Calculated properties

Calculations on AlBiS2 in R-3m with mBEEF (remark: doubtful: it includes the strain energy of another functional's geometry) yield an E_f of -0.82 eV per atom.
With DFT-r2SCAN, we obtain for BaRuO₄Cl in P1̄ a magnetic moment per atom of 0.14 μB/atom.
With r²SCAN+rVV10, we obtain for Al₂Te₅ in Cmc2₁ a formation energy relative to the convex hull of 0.0 meV per atom, a cohesive energy of the solid of 3.24 eV per atom, a density ρ of 4.99 g/cc and a SOC-corrected formation energy of -0.373 eV per atom.
Calculations on V5(PO4)2(P2O7)2 in P21/c with r²SCAN+U yield a magnetisation μ_0M of 0.083 T and a spin polarization P at the Fermi energy of 100 %.
With r²SCAN+rVV10, we obtain for MgPSeS₂ in C2/m (T/K = 600) a frequency at 50% cumulative lattice thermal conductivity of 47 1/cm and a frequency at 90% cumulative lattice thermal conductivity of 94 1/cm.
Calculations on Ta₂Hf₅ in I4/mmm with PET-OMAD-S (machine-learned potential) yield an isotropic shear modulus μ (Hill approximation) of 28.40 GPa, an isotropic Young's modulus in the Voigt–Reuss–Hill (VRH) scheme of 77.77 GPa, an elastic tensor component C11 of 134.2 GPa, an elastic tensor component C12 of 88.04 GPa, an elastic tensor component C13 of 83.48 GPa and an elastic tensor component C33 of 116.8 GPa.
With DFT-r2SCAN, we obtain for NiSbAs in Pmn2₁ an imaginary dielectric function ε_2 (interband only) at 0.5 eV of 37, an imaginary dielectric function ε_2 (interband only) at 0.75 eV of 25, an imaginary dielectric function ε_2 (interband only) at 1 eV of 24, an imaginary dielectric function ε_2 (interband only) at 1.25 eV of 24, an imaginary dielectric function ε_2 (interband only) at 1.5 eV of 29 and an imaginary dielectric function ε_2 (interband only) at 2 eV of 34.
With MACE-MPA-0 (machine-learned potential), we obtain for V₃Si₅C₈ in P3m1 a compression modulus of 180 GPa.
With r²SCAN+rVV10, we obtain for Co₂RhTa₄Se₁₂ in C2/m a DOS(E_F) (with SOC) of 0.15 per eV per atom.
Calculations on La₂CuGe₃ in Fmmm with DFT-r2SCAN yield a reflectance dip wavelength of 500 nm and a minimum reflectance of the dip of 43 %.
Calculations on In substituting for Y in tetragonal YNbO4 in I41/a (1 in 8) with DD-r²SCANH yield a calculated largest energy gap near the Fermi level of 5.981 eV and a calculated HOMO-LUMO energy gap ΔE_HL of 5.981 eV. When undoped YNbO4 (C2/c) is measured, the band gap is 4.4 eV (transmittance).
Calculations on a Nb substitutional on Zr in ZrS₂ in R3̄m with r²SCAN+rVV10 with HSE06 band edges yield an emission bandwidth at 300 K for hole capture by a center of charge 0 of 0.31 eV.
Calculations on V on Ge's site in Ca2Ge7O16 in P-4b2 (site 4g at 0.37 0.87 0, in the growth that favours it most) with r²SCAN with HSE06 band edges yield a ΔE_f(q = +1) with the Fermi energy at the VBM of -1.85 eV and a ΔE_f(q = -1) with the Fermi energy at the VBM of 4.33 eV.
With rVV10, we obtain for C₅H₅Cl₃Hf in P2₁/m (at 1.5 gigapascals) a CBM effective mass of 1.71 m_e.
With LAK, we obtain for rocksalt CeN an E_f of -1.63 eV per atom. Experiment gives it a formation enthalpy of -78.2 kcal/mol (298 K).
Calculations on X2-Sc2SiO5 in C2/c with DFT-r2SCAN yield a vibrational frequency with the highest IR intensity of 615 1/cm, an IR intensity of the most intense mode of 1010 km/mol, a sum of infrared (IR) band intensities of 7899 km/mol and a highest longitudinal-optic (LO) polar mode frequency of 1051 1/cm.